Calculated properties

We ran DFT-r2SCAN on Ti3FeN (space group Cmcm) and found that its PDOS(EF) of titanium 3d orbitals per eV per atom of Ti is 0.51, its PDOS(EF) of iron 3d orbitals per eV per atom of Fe is 0.44 and its PDOS(EF) of nitrogen 2p orbitals per eV per atom of N is 0.032. We ran DFT-r2SCAN on MgZr2Ni2 intermetallic (space group P4/mbm, #127) and found that its modulus of elasticity in shear is 48.4 GPa, its Young's modulus is 128 GPa, its Poisson's ratio (μ) is 0.32, its ρ_calc is 6.30 g/cc, its B is 118 GPa and its universal anisotropy factor AU is 0.31. Experimentally, SrAl2O4 (P21) has an optical gap of 6.5 eV (onset of fundamental absorption in VUV spectra). When SrAl2O4 (strontium aluminum oxide) (space group Pnma, #62) is calculated with DFT-HSE06, the computed electronic band gap is 6.27 eV. Experimentally, Cs2ZnCl4 (Pnma) has a density of 3.329 g/cm³ (pycnometry). When Cs2ZnCl4 (cesium zinc chloride) (space group Pnma, #62) is calculated with r2SCAN+rVV10, the formation energy relative to the convex hull is 0.0 meV/atom, the cohesive energy of the solid is 3.26 eV atom⁻¹ and the ρ_calc is 3.50 g/cc. In the lab, CoPd3 (alloy, Fm-3m) shows a saturation moment per atom of 0.85 μB (magnetic induction). We ran DFT-r2SCAN on CoPd3 intermetallic (space group I4/mmm, #139) and found that its net magnetic moment μ is 0.74 μB/atom. As measured, unstrained Ca2Ta2O7 (Fd-3m) has a volume of 12.67 Å³/atom (diffraction). We ran PET-OMAD-S (machine-learned potential) on Ca2Ta2O7 (calcium tantalum oxide) (space group Fd-3m, #227) (-1% biaxial strain in the (001) plane) and found that its volume is 12.7 Å^3/atom. We ran DFT-HSE06 on Rb2Mo9S11 (rubidium molybdenum sulfide) (space group R-3c, #167) and found that its computed electronic band gap is 0.00 eV. We ran r2SCAN+rVV10 on Ba2La2Se5 (space group Cmce) and found that its rms atomic displacement of barium per Cartesian direction at 298 K is 0.104 Å, its rms atomic displacement of lanthanum per Cartesian direction at 298 K is 0.094 Å and its rms atomic displacement of selenium per Cartesian direction at 298 K is 0.102 Å. When Ag2CdSnTe3S (space group Cm, #8) is calculated with HSE06 with spin–orbit coupling, the undoped electrical conductivity over relaxation time at 300 K is 1.4e-05 ×10¹⁸ per Ω m s, the undoped electrical conductivity over relaxation time at 600 K is 0.010 ×10¹⁸ per Ω m s and the undoped electrical conductivity over relaxation time at 900 K is 0.13 ×10¹⁸ per Ω m s. When Bi2TeSe2 (R-3m) is measured, the density is 7.94 g/cm³ (skippenite, calculated from X-ray cell). We ran r2SCAN+rVV10 on skippenite (Bi2TeSe2) (space group R-3m, #166) and found that its modulus of elasticity in shear is 19.7 GPa, its Young's modulus is 49.2 GPa, its Poisson's ratio (μ) is 0.25, its ρ_calc is 7.55 g/cc, its B is 30.0 GPa and its universal anisotropy factor AU is 1.6. We ran DFT-r2SCAN on Hf2PbC MAX phase and found that its volume is 17.9 Å^3/atom. We ran r2SCAN with HSE06 band edges on Si incorporated on the P sublattice in BaP8 (barium phosphide) (space group P-1, #2) (site 2i at 0.1 0.73 0.96) and found that its ZPL energy for electron capture by the 0 charge state is 0.95 eV, its Franck-Condon shift dFC for capture of an electron by a center of charge 0 is 0.24 eV, its mean phonon energy of the q → q − 1 electron-capture transition with q = 0 is 28 meV, its lower-bound Huang-Rhys factor for capture of an electron by the defect with charge 0 is 8.7, its classical activation energy for non-radiative electron capture by a centre of charge 0 is 0.52 eV and its PL peak position for radiative electron capture by the 0 charge state is 0.71 eV. We ran RPA+ on HSE06's orbitals on Sb_{i} migration in AlAs (aluminum arsenide) (zinc-blende, q = +1) and found that its ΔEm for three-dimensional migration is 1.01 eV. We ran DFT-PBEsol on Mg3ZnO4 (magnesium zinc oxide) (space group Pmm2, #25) (-1.5% biaxial strain in the (001) plane) and found that its lowest optical phonon frequency at Γ (imaginary shown as negative) is 81.97 cm-1, its orientation-averaged phonon thermal conductivity at 300 K is 28.77 W/m·K and its lattice thermal conductivity (κxx + κyy + κzz)/3 at 300 K with one isotope per element is 29.80 W/m·K. When the (2 1 1) surface of La2Pd2Al intermetallic (space group Immm, #71) is calculated with DFT-r2SCAN, the surface energy σ is 0.99 J/m^2. Experiment gives unstrained TiAl2 (Cmmm) a volume of 16.09 Å³/atom (diffraction). We ran DFT-PBEsol on ZrGa2-type TiAl2 (+1.5% biaxial strain in the (100) plane) and found that its volume is 15.9 Å^3/atom.